DFT results

According to PBEsol+D3, beta-cristobalite silica (I-42d) (remark: doubtful: it relaxed to a cell whose proportions differ from the given one's by over 8%) has a directionally averaged hole effective mass (harmonic mean) of 5.046 mₑ.
At the PBEsol level, Sn3Ge3Si6N16 (P1) (remark: doubtful) shows a directionally averaged hole effective mass (harmonic mean) of 1.685 mₑ.
According to r2SCAN, LuFeNiH6 (F-43m) has a mass density of 7.44 g cm⁻³ and a cohesive energy (E_coh) of 3.30 eV/atom.
According to LDA, a sheet of BN (P-6m2) (2 layers) has a cleavage energy Ecl of 0.2 J/m2.
According to r2SCAN+rVV10, Rb2Si2O5 (P21/c) has a volume of 17 Å³ per atom.
At the r2SCAN level, hexagonal GeMnNi shows a mass density of 7.92 g cm⁻³, a cohesive energy (E_coh) of 4.21 eV/atom and a density of states at the Fermi level of 0.47 per eV per atom.
At the r2SCAN level, HfVNiRh5 (P4/mmm) (element: Ni) shows an average screening-induced shift of the nickel 2p3/2 level of -0.48 eV.
According to PBEsol, B2 YRh (Pm-3m) has a N(E) within ~0.2 eV of EF of 0.523 states/eV per atom, a Fermi-surface average of vF of 4.911 10⁵ m/s and a direction-averaged resistivity scaling figure of merit (ρ0λ) of 14.83 10⁻¹⁶ Ω m².
According to r2SCAN, Be2N5Na3 (Aea2) has a ΔEf of -0.4 eV/atom.
At the PBEsol level, zinc blende beryllium selenide (-1.2% strain applied along the [110] axis) shows a polycrystalline longitudinal sound velocity of 5.953 km/s, a speed of sound (shear waves, polycrystal) of 3.526 km/s and a Debye temperature ΘD from the average sound velocity of 454.5 K.
At the PBEsol level, MgHgS2 (P-4m2) (-2% biaxial strain in the (001) plane) shows a strain along the (001) plane normal of 3.094 %.
At the PET-MAD, in a cluster expansion on structures that the potential relaxed and DFT didn't level, LuTe2Tl (P63/mmc) (pair: Lu Tl) (remark: or higher) shows an order–disorder temperature TOD from a cluster expansion (CE) of ML-potential energies of 4000 K and an onset temperature of the fully disordered phase (ML-potential cluster expansion) of 4000 K.
At the HSE06 level, Al2BiO6Y (R3) (remark: without LO-TO splitting) shows a highest phonon wavenumber at q = 0 (without LO–TO splitting) of 759 cm⁻¹.
According to MACE-MPA-0 (machine-learned potential), calcium ruthenium trioxide (I4/mcm) (remark: without LO-TO splitting) has a highest phonon wavenumber at q = 0 (without LO–TO splitting) of 661 cm⁻¹.
According to r2SCAN+D4, F4H3NO (R3) has a magnetic moment of 0.0 μB/atom.
At the EAM (force field) level, PtAgCu2 (I-4m2) (remark: without LO-TO splitting) shows a highest phonon wavenumber at q = 0 (without LO–TO splitting) of 225 cm⁻¹.
According to LDA, Mo (Im-3m) has a N(E) within ~0.4 eV of EF of 0.655 states/eV per atom, a Drude ħω_p (rms average over x, y and z) of 8.902 eV and a direction-averaged resistivity scaling figure of merit (ρ0λ) of 5.794 10⁻¹⁶ Ω m². Experimentally, Mo (Im-3m) has a plasma energy of 7.2 eV (295 K, Drude fit). Experimentally, Mo (Im-3m) has a product of resistivity and mean free path of 6.2 10⁻¹⁶ Ω m² (film, 295 K, by Fuchs' model, Fuchs-Sondheimer fit of resistivity against thickness).
According to PBEsol, NaZnAs (P4/nmm) (-2.25% biaxial strain in the (001) plane) has a volume of 19 Å³ per atom.
According to PBEsol, PbMo2O6 (P4/mmm) (wavelength: 633, thickness: 10) has a smallest eigenvalue of the plasma frequency tensor of 2.24 eV, an intermediate-to-maximum principal plasma frequency ratio of 1, an energy width ΔE of the transparent range above the lowest plasmon resonance of 0.82 eV, a reflectance at 633 nm of 15 %, a plasmonic quality factor −ε1/ε2 at 633 nm of 0.00 and a CIELAB lightness of 43.
At the r2SCAN, of the electrons alone, at long wavelengths level, tetragonal holmium pyrogermanate shows a refraction index of 1.872 and a refractive index anisotropy (Δn) of 0.012.
At the GW (G0W0 from PBE) level, MgMoN2 (P63/mmc) (+2% biaxial strain in the (0001) plane) shows a theoretical lowest direct bandgap of 2.014 eV.
According to HSE06, BaMg2Sb2 (P-3m1) has a theoretical lowest direct bandgap of 2.197 eV.
At the r2SCAN+D4 level, boron triiodide (P63/mmc) shows a magnetic moment of 0.0 μB/atom.
At the PBEsol+D3(BJ) level, Cd2SSe (R3m) (+5.4% shear strain between [11-20] and [0001]) shows a theoretical lowest direct bandgap of 0.433 eV.